rhombohedral PbInI3 [R-3] was studied in r²SCAN+rVV10, where its V/N equals 44.6 Å³ per atom.

Within DFT (PBEsol), orthorhombic ZrVNb6 [Amm2] is found to have a V/N of 17.4 Å³ per atom.

tetragonal Ti5Mo4Zn [P4/mmm] was studied in r2SCAN meta-GGA, where its V/N equals 15.7 Å³ per atom.

Cs2HgSnI4 [C2/m] was studied in r²SCAN+rVV10, where its V/N equals 44.1 Å³ per atom.

Within r2SCAN meta-GGA, TiVAl [C2/m] is found to have a V/N of 15.7 Å³ per atom.

Within r2SCAN meta-GGA, orthorhombic molybdenum hemicarbide is found to have a V/N of 12.4 Å³ per atom.

rhombohedral Hf2NbCrC4 [R-3m] was studied in r2SCAN meta-GGA, where its V/N equals 11.3 Å³ per atom.

MgIn3Sn [P21/c] was studied in r2SCAN meta-GGA, where its V/N equals 25.6 Å³ per atom.

Within SevenNet-0 (machine-learned potential), monoclinic ScGaAl2N4 [C2/m] is found to have a V/N of 9.5 Å³ per atom.

Within r²SCAN+SOC, Nb9Fe2Ru [C2/m] (+2% biaxial strain in the (001) plane) is found to have a V/N of 16.5 Å³ per atom.

Ca2AsBr [C2/c] was studied in r²SCAN+rVV10, where its V/N equals 27.4 Å³ per atom.

triclinic V6O7F5 [P1] was studied in r²SCAN+U, where its V/N equals 10.8 Å³ per atom.

Within HSEsol, tetragonal NaAg4Zn7In4Te16 [I-4] is found to have a V/N of 30.8 Å³ per atom.

VFeIr2 [Pmmm] was studied in r2SCAN meta-GGA (remark: doubtful), where its V/N equals 13.5 Å³ per atom.

Within r²SCAN+D4, delafossite LaCuO2 [R-3m] is found to have a V/N of 18.0 Å³ per atom. Measurements on LaCuO2 (R-3m) find a volume of 18.10 Å³/atom (diffraction).

monoclinic InGaPAs [Pm] was studied in r2SCAN meta-GGA, where its V/N equals 24.2 Å³ per atom.

Rb2In2PbSn [P4mm] was studied in HSE06 hybrid DFT, where its V/N equals 36.9 Å³ per atom.

Within DFT (PBEsol), Mo2Pt3Ni [P-6m2] is found to have a V/N of 14.4 Å³ per atom.

Within r2SCAN meta-GGA, cubic HfCrRuGa [F-43m] is found to have a V/N of 15.3 Å³ per atom.

orthorhombic Fe2AuNi4 [Imm2] was studied in PET-OMat-S (machine-learned potential), where its V/N equals 12.1 Å³ per atom.

triclinic KTi12Se16 [P-1] was studied in r2SCAN meta-GGA, where its V/N equals 21.3 Å³ per atom.

Within r2SCAN meta-GGA, orthorhombic MoTcP2 [Pmn2_1] is found to have a V/N of 14.1 Å³ per atom.

NiCo6Ag [P4/mmm] (at 6 GPa) was studied in EAM (force field), where its V/N equals 11.6 Å³ per atom.

hexagonal TiCuSi [P6_3/mmc] was studied in DFT (PBEsol), where its V/N equals 13.3 Å³ per atom.

tetragonal AgCuAl2Te4 [I-4] was studied in r2SCAN meta-GGA, where its V/N equals 29.0 Å³ per atom.

orthorhombic FrAu2As [Cmcm] was studied in r²SCAN+rVV10, where its V/N equals 32.9 Å³ per atom.

monoclinic AgGa2AsSe2 [Cc] was studied in r²SCAN+rVV10, where its V/N equals 23.9 Å³ per atom.

Within Tersoff (force field), 15R-carborundum (-0.8% (11-20) biaxial strain) is found to have a V/N of 9.9 Å³ per atom. Experimentally, unstrained SiC (P3m1) has a volume of 10.33 Å³/atom (diffraction).

Within DFT (PBEsol), tetragonal antimony sesquioxide [P-42_1c] is found to have a V/N of 15.2 Å³ per atom. When Sb2O3 (Fd-3m) is measured, the volume is 17.10 Å³/atom (diffraction).

Within revM06, tetragonal silver zinc phosphate [I-4] (+1.6% (001) biaxial strain) is found to have a V/N of 14.3 Å³ per atom. As measured, unstrained AgZnPO4 (P21/c) has a volume of 14.08 Å³/atom (296 K, diffraction).

Within r²SCAN+rVV10, triclinic C16H17NO3S2 [P-1] is found to have a V/N of 9.5 Å³ per atom.

Within r²SCAN+rVV10, tetragonal AISe is found to have a V/N of 27.6 Å³ per atom. Experimentally, it has a volume of 27.00 Å³/atom (diffraction).